First-principles data

Crystal	Space group	System	Method	Remark	Result	measured
β-(AlₓGa₁₋ₓ)₂O₃ (x = 0.125)/β-Al₁.₂₅In₀.₂₅Ga₀.₅O₃ heterostructure grown on β-Al₁.₂₅In₀.₂₅Ga₀.₅O₃(010)	-	-	a dielectric-dependent hybrid + spin-orbit coupling	this method failed a lab check: barrier for holes	VBO (β-Al₀.₂₅Ga₁.₇₅O₃ − β-Al₁.₂₅In₀.₂₅Ga₀.₅O₃) 0.168 eV	-
hexagonal Sm₃FeAlS₇	P6₃, No. 173	-	r2SCAN and PBEsol+U	-	static dielectric constant ε0 16.9	-
BaNbAsO6	P312	-	r2SCAN	-	me* (DOS) 0.95 m_0; Nc at 300 K 2.3e+19 per cm³; CB1–CB2 separation 1.79 eV; hole effective mass 2.0 m_0; valence-band density-of-states effective mass 1.8 m_0; NV (300 K) 6.3e+19 per cm³	-
monoclinic Sr₂PtBr₈	C2/m, No. 12	-	r2SCAN+rVV10	-	electron mass parallel to the b-axis 0.56 m_0; electron mass parallel to the c-axis 0.58 m_0	-
ZrPd3Au4	Immm	-	r2SCAN	-	average Bader volume of Zr 12.3 Å3; average Bader volume of Pd 16.4 Å3; average Bader volume of Au 18.3 Å3	-
trigonal LaY₂Bi₃	P3̄m1, No. 164	-	r2SCAN+rVV10	-	ε1 at 633 nm 9.9; ε″(633 nm) 12	-
Ca2V3O8	C2/m	-	r2SCAN+U shifted to the HSE06 gap	-	static index of refraction (electronic only) 2.13; electronic dielectric constant 4.52; optical constant n at 589 nm 2.22; Δn (long-wavelength limit) 0.335; birefringence Δn at 589 nm 0.413; direct absorption onset at α = 1 μm⁻¹ 2.78 eV	-
trigonal TiPt₂Se₄Te₂	P3̄m1, No. 164	+2% uniaxial deformation along [112̄0], cell otherwise fixed	rVV10	-	wavenumber of the lowest-lying optical phonon at the Brillouin zone centre (negative if imaginary) 23.23 cm⁻¹	-
6H-SrIrO₃	-	-	HSE06	-	theoretical band gap 0.20 eV	SrIrO3 (Pnma): band gap 0 eV (a metal, no gap)
tetragonal Co₄Al₃Ge	P4/mmm, No. 123	-	BEEF-vdW	-	net spin moment 0.18 μB/atom	-
RbZnAs	P63/mmc	-	r2SCAN	-	me* 0.08 m_0	-
P6/mmm YB2(10-11) on P63/mmc Pr(0001)	-	-	r2SCAN+rVV10	-	work of separation (WoS) 2.15 J m-2; shortest interatomic distance across the interface 2.69 Å; Φ(YB₂) − Φ(Pr) -0.10 eV	-